Calculated properties

rhombohedral SrRb₂Se₂O₈ (space group R3̄m) by SCAN -> computed E_g 4.8 eV
monoclinic Al₂B₂AsBi₃ (space group C2) by DFT-PBEsol -> computed E_g 0.0 eV
orthorhombic indium bismuth oxide InBiO₄ (space group Cmcm) by DD-PBE0 -> computed E_g 1.8 eV
Cu2Hg0.75Mn0.25SiS4 (space group Pmn21), random alloy by DFT-HSE06 -> computed E_g 1.8 eV
Hf2RuZn (space group P4/mmm), (110) surface, 9.1 Å film by r2SCAN+SOC -> computed E_g 0.0 eV
rhombohedral CdSiN₂ (space group R3̄m) by WC -> computed E_g 0.0 eV
orthorhombic chromium disilicide (CrSi₂) (space group Fddd) by DFT-HSE06 -> computed E_g 0.7 eV; vs expt.: CrSi2 (hexagonal): band gap = 0.35 eV (indirect, optical measurements)
Ag2HgSnSe2S2 (space group C2) by G0W0 with spin-orbit coupling -> computed E_g 0.5 eV
monoclinic silver gallium zirconium oxide AgGa₂ZrO₆ (space group Pc) by DFT-r2SCAN -> computed E_g 0.0 eV
HfTi3C4 (space group Pm-3m) by DFT-r2SCAN -> computed E_g 0.0 eV
tetragonal intermetallic Mg₃CuAu₁₂ (space group P4/mmm) by DFT-r2SCAN -> computed E_g 0.0 eV
cubic Cr₈La₂₁C₁₂Sb₇ (space group Fm3̄m) by DFT-r2SCAN -> computed E_g 0.0 eV
monoclinic Cs₅IO₆ (space group C2/m) by DFT-HSE06 -> computed E_g 3.1 eV
tetragonal magnesium tin oxide MgSn₅O₆ (space group P4mm), +1% biaxial strain in the (001) plane by DFT-r2SCAN -> computed E_g 0.7 eV
cubic magnesium cadmium selenide MgCd₃Se₄ (space group P4̄3m) by GW (G₀W₀@r2SCAN) -> computed E_g 2.4 eV
orthorhombic strontium zinc tin selenide SrZnSnSe₄ (space group Ama2) by DFT-HSE06 -> computed E_g 2.7 eV; vs expt.: SrZnSnSe4 (orthorhombic): band gap = 2.14 eV
monoclinic tantalum vanadium nitride Ta₃VN₅ (space group Cm) by PBEsol+DMFT -> computed E_g 0.0 eV
monoclinic C₆H₈Cl₂N₂Ni (space group P2/c) by rVV10 -> computed E_g 0.6 eV
monoclinic potassium disilicate (K₂Si₂O₅) (space group Cc) by vdW-DF3-opt2 -> computed E_g 4.3 eV
SnPbAuI7 (space group P1) by DFT-PBEsol -> computed E_g 0.7 eV
tetragonal lanthanum gallate (LaGaO₃) (space group P4/mbm) by DFT-HSE06 -> computed E_g 4.7 eV; vs expt.: LaGaO3 (Pnma): band gap = 4.4 eV
hexagonal zirconium disulfide (ZrS₂) (space group P6₃mc) by rVV10 -> computed E_g 0.9 eV; vs expt.: ZrS2 (P-3m1): band gap = 1.82 eV
trigonal lanthanum titanium platinum germanide LaTiPt₂Ge₂ (space group P3̄m1) by DFT-r2SCAN -> computed E_g 0.0 eV
orthorhombic thulium zinc sulfide Tm₂ZnS₄ (space group Pnma), on the r2SCAN structure by G₀W₀@r2SCAN (remark: 4f levels left out) -> computed E_g 4.1 eV; vs expt.: band gap = 3.6 eV (olivine type)